Computed values

With DFT (PBEsol), we obtain for rhombohedral barium metatitanate in R3m (ε_biax = +1.5% in the (0001) plane) a volume of 13 Å³/atom. Measurements on unstrained BaTiO3 (R3m) find a volume of 12.84 Å³/atom (diffraction).
Calculations on Ba2As in R-3m with r²SCAN+rVV10 yield a density of 3.84 g/cm³, an energy above competing phases of 60 meV/atom, a cohesive energy of 3.59 eV/atom and a states at Fermi level of 0.26 per eV per atom.
With DFT (PBE), we obtain for Ti4Nb3Ga in P4/mmm a shear modulus of 33 GPa and a Young's modulus of 92 GPa.
With r2SCAN meta-GGA, we obtain for GaCo₈Fe₄Ge₃ in Pm3̄m a density of 8.85 g/cm³, an energy above competing phases of -3 meV/atom, a cohesive energy of 4.66 eV/atom and a states at Fermi level of 0.17 per eV per atom.
Calculations on defect chalcopyrite CdIn2Se4 in I-4 with r²SCAN+rVV10 yield a Fröhlich coupling α of the electrons of 0.46, a binding of the electrons' large polaron of 10.9 meV, a Fröhlich coupling α of the holes of 0.94, a binding of the holes' large polaron of 22.6 meV, a mean energy of the longitudinal polar phonons of 24 meV and a static permittivity behind the polarons of 10.1.
With r²SCAN+U, we obtain for Ca2FeTaO6 in Fm-3m a magnetic moment of 0.0 μB/atom.
Calculations on Ga₂SrTe₄ in I422 with HSE06 hybrid DFT yield a calculated least direct gap of 1.37 eV. Experimentally, Ga2SrTe4 (I4/mcm) has a band gap of 0.93 eV (powder, 295 K, diffuse reflectance).
Calculations on Ag₄BaTe₃ in P4/mmm with r²SCAN+rVV10 yield a magnetic moment of 0.0 μB/atom.
With r2SCAN meta-GGA, we obtain for Hf3Zr3ReSb2 in P-62m a formation energy of -0.5 eV/atom.
With r2SCAN meta-GGA, we obtain for Ag₇Pd₂Pr in P4/mmm a resistivity at 300 K of 9 μΩ cm.
Calculations on a two-dimensional crystal of thallium thiogallate in P3m1 (4 layers thick) with r²SCAN+D4 yield a cleavage energy of 0.4 J/m2.
Calculations on Cu₂BaGeS₄ in I222 with r²SCAN+rVV10 yield a magnetic moment of 0.0 μB/atom.
With DFT (PBEsol), we obtain for ThCrS₃ in Pnma a magnetic moment of 0.0 μB/atom.
With DFT (PBEsol), we obtain for Al₃GaN₄ in P4̄m2 (remark: without LO-TO splitting) a highest zone-center phonon of 812 cm-1.
Calculations on Cu₅Pt in C2/m (uniaxially strained by +0.5% along [001]) with r2SCAN meta-GGA yield a longest distance from Pt to its first shell of neighbours of 2.696 Å and a mean transverse strain of -0.205 %.
With r2SCAN meta-GGA, we obtain for Pt₃La₄Ge₄ in Cm a formation energy of -1.1 eV/atom.
With diffusion Monte Carlo on cohesion (with LDA's fixed nodes, against r²SCAN+rVV10), we obtain for Mg₂BaSb₂ in P3̄m1 a correction by diffusion Monte Carlo to the cohesive energy of -0.25 eV per atom.
With r2SCAN meta-GGA, we obtain for cubic boron monoarsenide a volume of 14 Å³/atom. As measured, BAs (F-43m) has a volume of 13.63 Å³/atom (diffraction).
With DD-r²SCANH, we obtain for dimagnesium silicate in I4̄2d a calculated band gap of 8.7 eV. Measurements on Mg2SiO4 (forsterite, Pnma) find a band gap of 8.8 eV (298 K, approximate value).
With DFT (PBE), we obtain for a neutral Nb vacancy in Nb3CN2 in R32 (24-atom cell, from the pure elements) (remark: doubtful: it includes the strain energy of another functional's geometry) a formation energy of 3.8 eV.
Calculations on CrB-type niobium monoboride in Cmcm with DFT (PBEsol) yield a density of states within about 0.2 eV of the Fermi level of 0.239 states/eV per atom, a mean Fermi velocity of 5.717 10⁵ m/s, a Drude plasma energy (mean over directions) of 4.917 eV and a resistivity times mean free path, ρλ (mean over directions) of 13.69 10⁻¹⁶ Ω m².
Calculations on AgBaO₂Cl in Fmmm with r²SCAN+rVV10 yield a shear modulus of 17 GPa and a Young's modulus of 47 GPa.
Calculations on TiNiSi in F-43m (+2.4% uniaxial strain along [001]) with HSE06 hybrid DFT yield a calculated band gap of 1.0 eV.
Calculations on LaScSb in I4/mmm with r2SCAN meta-GGA yield a formation energy of -1.0 eV/atom.
With r2SCAN meta-GGA, we obtain for Rb6W2MoO12 in Fddd a density of 4.22 g/cm³, an energy above competing phases of 12 meV/atom and a cohesive energy of 5.19 eV/atom.
With PBE+D3(BJ), we obtain for Al₂NP in R3m (ε_biax = -1.6% in the (0001) plane) a bulk modulus of 122 GPa.
Calculations on BiCa₆O₈ in Fm3̄m with r2SCAN meta-GGA yield a volume of 15 Å³/atom.
Calculations on PbMg₃Se in P4̄m2 with r²SCAN+rVV10 yield a magnetic moment of 0.0 μB/atom.
Calculations on Li2B in Cmcm with r2SCAN meta-GGA yield a share of sunlight that a flat surface absorbs of 45 %, a plasmonic quality −ε1/ε2 at 250 nm of 0.26, a reflectance at 250 nm of 44 %, a transmittance of daylight through a film 10 nm thick of 52 %, a contrast of the reflectance between polarisations at 250 nm of 55 points and a ratio of the second-greatest to the greatest of the three principal plasma energies of 0.56.
Calculations on SrBrCl in P6̄2m with r2SCAN meta-GGA yield a formation energy of -2.6 eV/atom.
With r2SCAN meta-GGA, we obtain for thorium(IV) selenide in P6̄2m a static dielectric constant of 34.
Calculations on Ca3O2Se in I4/mmm with DFT (PBEsol) yield a calculated smallest direct gap of 2.246 eV.